Computed values

MgZnO2 (P3m1), +1.2% uniaxial strain along [0001]; HSE06@PBE; calculated direct band gap 3.429 eV [observed: MgZnO2 (alloy, P63mc): band gap = 4.5 eV (film)]
TiSnSe₄ (110) (Imma), film 7.8 angstroms in thickness; PET-OMAD-S (machine-learned potential); specific surface energy 0.31 J m-2
W2SSe2Te (Cm), +1.2% shear strain between [001] and [010]; MACE-MPA-0+D3(BJ) (machine-learned potential); elastic strain energy 0.640 meV per atom; shear stress τ 0.807 GPa
Cu₃MgS₈ (P2₁), wavelength: 633, thickness: 10; DFT-r2SCAN; red–green coordinate a* -6; CIELAB b* -17; chroma 18; flat-surface solar absorptance 60 %; daylight transmittance at a film thickness of 10 nm 81 %; hyperbolic bandwidth 0.00 eV
WTiN (R3m); DFT-PBEsol; elastic modulus C13 205.5 GPa; elastic modulus C33 461.6 GPa; elastic modulus C44 47.17 GPa; Drude ħω_p (rms average over x, y and z) 4.745 eV; ω_p (basal plane) 4.769 eV; intraband plasma energy for polarisation parallel to the c axis 4.697 eV
InSnF7 (P21); DFT-HSE06; calculated bandgap energy 5.61 eV
indium phosphide, -0.5% biaxial strain parallel to (001); GW (G0W0 from PBE); calculated bandgap energy 1.18 eV [observed: unstrained InP (F-43m): band gap = 1.34 eV (298 K)]
Cs4Au7Sn2 (R-3m); linear response in r²SCAN; electron-phonon interaction constant λ 0.47